Simulation summary

In experiments on unstrained K2TeI6 (P21/c), the optical gap is 1.38 eV (optical). hybrid DFT (HSE06) predicts that K2TeI6 [I4/m, No. 87] (with the lattice vectors of K2TeAt6) has a calculated electronic band gap of 2.37 eV. hybrid DFT (HSE06) gives AcP2O6Cl [C2/c, No. 15] a calculated electronic band gap of 5.98 eV. hybrid DFT (HSE06) predicts that AuAlSe2 [P-4m2, No. 115] has a calculated electronic band gap of 0.70 eV. hybrid DFT (HSE06) predicts that Rb2KAlF6 [Fm-3m] has a calculated electronic band gap of 8.91 eV.